Simulation summary

HSE06 predicts that an O_{N} center in a-Al0.5N0.5 (site-averaged, EF at the VBM, chemical potentials referenced to molecular O2 and N2) (remark: this method failed its lab check in oxides; a learned potential made the glass; the carrier often lies away from the defect) has a defect formation energy E_f in the 0 charge state of -1.67 eV and a defect formation energy E_f in the -1 charge state of 1.15 eV.
r2SCAN gives antiperovskite manganese copper nitride (remark: not the ground state) a minimum optical phonon frequency ω_min at the Γ point (imaginary modes negative) of 146.4 1/cm.
r2SCAN+rVV10 gives CaZrO3 (010) [Pnma]/SrTiN2 (001) [P4/nmm] a W_sep of 2.63 J/m2, a minimum distance across the interface d_min of 2.28 Å and an interfacial dipole energy of 2.27 eV.
r2SCAN+rVV10 with HSE06 band edges gives a vanadium dopant on a tantalum site in tetragonal AgCu2TaSe4 [P-42m] an emission bandwidth at 300 K for hole capture by a center of charge -1 of 0.17 eV.
r2SCAN gives tetragonal Sc5NiRh4 [P4/mmm] a ħω_p of 4.24 eV, an RMS Fermi velocity of 5.04 ×10⁵ m/s, a ρ0 × λ of 15.3 ×10⁻¹⁶ Ω m², a minimum plasma frequency of 3.69 eV, a maximum Drude plasma frequency of 5.16 eV and a ρ0λ along the best axis of 11.0 ×10⁻¹⁶ Ω m².
r2SCAN gives orthorhombic ScRhIrGa [Pmmm] a Ga 4s orbital occupancy per atom of 1.1, a gallium 4s band centre (filled states only, Fermi level at zero) of -7.80 eV, a Ga 4p orbital occupancy per atom of 2.3 and a gallium 4p band centre (filled states only, Fermi level at zero) of -3.88 eV.
r2SCAN+rVV10 gives tetragonal SrNiC [P4/nmm] an elastic constant C11 of 176 GPa, an elastic constant C12 of 29.7 GPa, an elastic constant C13 of 19.5 GPa, an elastic constant C33 of 97.7 GPa, an elastic constant C44 of 9.4 GPa and an elastic constant C66 of 45.5 GPa.
HSE06 gives monoclinic (NH4)2ZnF4 [P2_1/c] a computed band gap of 6.73 eV.
In the lab, Ca3Ti2O7 (Cmc21) at ambient pressure shows a band gap of 3.94 eV (single crystal, 300 K, optical absorption). HSE06 gives Ruddlesden-Popper Ca3Ti2O7 (pressurized to 10 GPa) a computed band gap of 4.15 eV.
r2SCAN gives orthorhombic Fe2Pd7 [Fmmm] a unit-cell parameter a of 3.962 Å, a unit cell dimension b of 11.08 Å, a cell length c of 11.88 Å, a density of 10.91 g/cm3, a nearest-neighbor distance averaged over all atoms of 2.634 Å and an average distance between Fe and its 12 nearest neighbours of 2.707 Å.
r2SCAN+rVV10 predicts that tetragonal Ba3InS4Cl [I4/mcm] has a barycentre of the filled part of the S 3p band referenced to the valence band edge Ev of -1.21 eV, a Cl 3p orbital occupancy per atom of 5.8 and a barycentre of the filled part of the Cl 3p band referenced to the valence band edge Ev of -2.96 eV.
HSE06+D3 predicts that hexagonal nickel(IV) oxide [P6_3mc] ((0001) in-plane biaxial strain of -0.75%) (remark: doubtful: two programs disagree under rVV10) has a cell length c of 9.189 Å.
r2SCAN+rVV10 gives rhombohedral CaMgIn2Cl6 [R-3] an electron effective mass in the ab plane of 0.76 m_0 and an electron effective mass along c of 0.52 m_0.
HSE06 gives monoclinic ordered Cd0.25Zn0.75S0.75Te0.25 [Cm] a volume of 23.4 Å³/atom.
r2SCAN gives γ-lithium metaborate an ε_inf of 2.81, an ionic part of the relative permittivity of 4.85, a real part of the refractive index of 1.68, a birefringence of 0.020, a normal-incidence reflectivity from ε∞ of 0.064 and an electronic polarisability of 2.56 Å³ per formula unit.
HSE06 predicts that a F_{i} center in a-Al0.4O0.6 (remark: this method missed its lab check; a learned potential made the glass) has a spread (1σ) across sites of the vertical defect level above Ev for charge 0 to -1 of 0.58 eV.
r2SCAN+U predicts that triclinic MgFeV(P2O7)2 [P1] has a volume of 12.8 Å³/atom.
r2SCAN+rVV10 gives a-Al0.63Mg0.21Zr0.16O1.475 (remark: a learned potential made the glass) a harmonic heat capacity at 500 K of 0.875 J/g·K and a harmonic heat capacity at 600 K of 0.916 J/g·K.
r2SCAN gives monoclinic Ca2VO3(AsO4) [Cm] an average Bader charge of Ca of 1.65 e, an average Bader charge of V of 2.30 e, an average Bader charge of As of 2.87 e and an average Bader charge of O of -1.21 e.
r2SCAN gives a Mg_{i} center in a-Zr0.3333O0.6667 (averaged over sites, EF = E_VBM, μ_Mg from hcp Mg) (remark: the same calculation in HSE06 failed its lab check; a learned potential made the glass) a defect formation energy E_f in the +2 charge state of -6.55 eV, a defect formation energy E_f in the +1 charge state of -3.05 eV and a defect formation energy E_f in the 0 charge state of 0.69 eV.
MACE-MPA-0 (machine-learned potential) predicts that tetragonal AgInGeSe4 [I-4] (uniaxial strain ∥ [001]: +1.5%, transverse dimensions constant) has an energy difference ΔE with respect to the unstrained lattice of 0.879 meV/atom and a σ_uniaxial (tensile > 0) of 0.684 GPa.
r2SCAN predicts that Na5Gd4Si4O16F [I-4] has a rate of change of the band gap with pressure of 53.5 meV/GPa, a computed hydrostatic deformation potential of the gap (dE_g/dlnV) of -5.93 eV, a computed hydrostatic deformation potential of the lowest direct gap (dE/d ln V) of -6.03 eV, a volume dependence of the magnetic moment, ∂ln m/∂ln V of 0.01 and a bulk modulus (K) of 111 GPa.
HSE06 predicts that the (20-1) surface of Ba2SrCaSe4 [P2/m] (ending in half a plane of SrCa over Se, from the bulk band edges) has a surface electron affinity of 1.61 eV.
r2SCAN predicts that tetragonal HoCuSb2 [P4/nmm] has a real dielectric function ε1(633 nm) of 5.2 and an absorptive part ε2 of the complex permittivity for 633 nm light of 17.